Calculations on cubic NbO (100) on orthorhombic BaAg$_{2}$ (011) with r2SCAN+rVV10 yield a work of separation of 1.44 J/m², a shortest distance across of 2.70 Å and a contact potential of 1.16 eV. With r2SCAN, we obtain for ScGa$_{3}$N$_{4}$ in #8 (600 K) a frequency below which heat is carried (50%) of 106 cm-1 and a frequency below which heat is carried (90%) of 199 cm-1. Calculations on Fe$_{4}$Pd$_{3}$Pt$_{2}$ in #44 with HISS (remark: doubtful: it includes the strain energy of another functional's geometry) yield an energy of mixing from Fe4Pd5 and Fe4Pt5 in the I4/mmm structure of -44.88 meV/atom. With r2SCAN+rVV10, we obtain for BaMn$_{2}$Sb$_{2}$ in #139 a highest phonon frequency of 214 cm-1, a highest longitudinal phonon frequency at gamma of 212 cm-1, a mean phonon frequency of 120 cm-1, a Debye temperature of the mean phonon frequency of 231 K, a widest phonon gap of 13 cm-1 and a zero point energy of 22.4 meV/atom. Measurements on BaMn2Sb2 (I4/mmm) find a Debye temperature of 202 K (tetragonal ThCr2Si2-type, calorimetric, heat capacity). Calculations on Cs$_{3}$VBr$_{6}$ in #167 with r2SCAN+U+rVV10 yield an elastic constant (C11) of 27.6 GPa, an elastic constant (C12) of 11.2 GPa, an elastic constant (C13) of 9.3 GPa, an elastic constant (C33) of 8.9 GPa, an elastic constant (C44) of 5.1 GPa and an elastic constant (C14) of -1.8 GPa. Calculations on Zn$_{2}$Ge$_{2}$Sb$_{3}$As in #5 (gap: G0W0, wavelength: 365, period: 100, width: 30, height: 150) with Meep, on r2SCAN with the gap of G₀W₀@r2SCAN yield a wire-grid extinction ratio at 365 nm of 39.8 dB and a wire-grid transmittance at 365 nm of 61 %. With r2SCAN, we obtain for TaRhAu in Imm2 a formation energy of -0.4 eV/atom. With r2SCAN shifted to the HSE06 gap, we obtain for Ba2PbB6O12 in R-3 an onset of direct absorption at 1 per μm of 5.55 eV, a calculated onset above band gap of 0.19 eV, an onset of direct absorption at 10 per μm of 5.59 eV, a direct absorption at 589 nm of 0.00 per μm and an efficiency of an ideal solar cell 0.5 μm thick by direct absorption of 0.0 %. With r2SCAN, we obtain for Ag$_{2}$MgO$_{2}$ in #72 a formation energy of -1.1 eV/atom. Calculations on Hf$_{3}$S$_{4}$Se$_{2}$ in #156 with HSE06+D3(BJ) yield a volume of 22 Å³/atom. With PBEsol, we obtain for Ba2BiO6 in Fm-3m a calculated band gap of 0.0 eV. With r2SCAN+U, we obtain for LiMnFeO4 in Imma a nearest neighbours (Mn–O) of 1.90 Å, a nearest neighbours (Li–O) of 1.91 Å and a nearest neighbours (Fe–O) of 2.00 Å. With TM, we obtain for tetragonal Sr2CaPBi in #123 a formation energy of -0.9 eV/atom. Calculations on BaSrCu2 in P63mc with r2SCAN+rVV10 yield a permittivity at 633 nm (ε1) of -11 and a permittivity at 633 nm (ε2) of 7.7. With HSE06, we obtain for YMnFeSi$_{2}$ in #119 a net magnetic moment of 1.3 μB/atom. Calculations on Zr$_{3}$Tc$_{2}$Al in #123 with r2SCAN yield a field gradient Vzz (Tc) of 0.50 ×10²¹ V/m², a field gradient's asymmetry (Tc) of 0.00, a quadrupole coupling size (Tc) of 1.57 MHz, a highest NQR line (Tc) of 0.262 MHz, a field gradient Vzz (Al) of -0.47 ×10²¹ V/m² and a field gradient's asymmetry (Al) of 0.00. Calculations on Rh3Zn2Ge in Cmmm with r2SCAN yield a shear modulus of 84.7 GPa, a Young's modulus of 223 GPa, a Poisson ratio of 0.32, a density of 10.6 g/cm³, a hydrostatic bulk modulus of 204 GPa and a universal anisotropy index of 0.06. Calculations on Mg$_{2}$VO$_{3}$ in #12 with Boltzmann equation in r2SCAN+U (remark: without scattering by spins) yield a ratio of the best direction's lattice thermal conductivity to the worst's at 300 K by the Boltzmann equation in r2SCAN+U of 1.25, a lattice thermal conductivity in its worst direction at 300 K by the Boltzmann equation in r2SCAN+U of 21.82 W/(m K), a mean lattice thermal conductivity at 300 K by the Boltzmann equation in r2SCAN+U of 24.64 W/(m K) and a mean lattice thermal conductivity in r2SCAN+U at 300 K in grains of 20 nm of 8.5 W/(m K). Calculations on CdZnO2 in P21 with r2SCAN yield a shear modulus of 23.6 GPa, a Young's modulus of 65.1 GPa, a Poisson ratio of 0.38, a density of 6.96 g/cm³, a hydrostatic bulk modulus of 49.2 GPa and a universal anisotropy index of 23. Calculations on Sr$_{3}$Ca$_{2}$Au in #71 with r2SCAN yield a daylight through a 10 nm film of 63 %, a width of hyperbolic range of 0.00 eV and a mean interband ε2 from 800 to 2500 nm of 28. Calculations on V$_{3}$CrIr$_{4}$ in #65 with r2SCAN yield a mean field temperature of 823 K, a Curie Weiss temperature of -561 K and a magnon bandwidth of 434 meV. With r2SCAN+rVV10, we obtain for CoMo$_{2}$Si$_{2}$ in #12 a density of states within about 0.2 eV of the Fermi level of 0.630 states/eV per atom. Calculations on Cu$_{2}$AlBSe$_{4}$ in #82 with r2SCAN yield an elastic constant (C16) of -0.6 GPa. With r2SCAN+SOC, we obtain for zinc-blende AlAs in F-43m a undoped Seebeck coefficient (900 K) of -307 μV/K. With r2SCAN, we obtain for hexagonal In1 Mn1 S7 Y3 in P6<sub>3</sub>, #173 (evaluated at temperature T = 300 K) a lattice thermal conductivity (a) of 1.0 W/(m K), a lattice thermal conductivity (b) of 1.0 W/(m K) and a lattice thermal conductivity (c) of 1.6 W/(m K). Calculations on Zr$_{2}$Au$_{3}$Al$_{2}$ in #12 with r2SCAN yield an interband ε2 (3 eV) of 13 and an interband ε2 (5 eV) of 10. Calculations on Mg at the In position in Ag$_{2}$InGaO$_{4}$ in #164 with r2SCAN with HSE06 band edges yield a transition level above valence band (0/-1) of 0.16 eV and a transition level below conduction band (0/-1) of 1.59 eV. Calculations on Y$_{6}$Rh$_{2}$Ge in #71 with r2SCAN yield a reflectance (450 nm) of 49 %, a reflectance (550 nm) of 51 %, a reflectance (633 nm) of 50 % and a reflectance (650 nm) of 50 %. With r2SCAN+rVV10, we obtain for ZnSnAsP in #24 a formation energy of -0.3 eV/atom. Calculations on CaFe$_{5}$O$_{7}$ in #63 with r2SCAN+U yield an elastic constant (C11) of 278 GPa, an elastic constant (C12) of 116 GPa, an elastic constant (C13) of 133 GPa, an elastic constant (C22) of 222 GPa, an elastic constant (C23) of 112 GPa and an elastic constant (C33) of 212 GPa. Calculations on Cs$_{3}$Cd$_{2}$Br$_{5}$Cl$_{2}$ in #139 with r2SCAN+rVV10 yield an electrons per atom (filled shells, Cl 3p) of 5.7 and a band centre from the valence band top (filled shells, Cl 3p) of -1.32 eV. With HSE06, we obtain for RbK2CoH6 in Fm-3m a calculated least direct gap of 4.58 eV and a calculated band gap with spin-orbit coupling of 4.54 eV.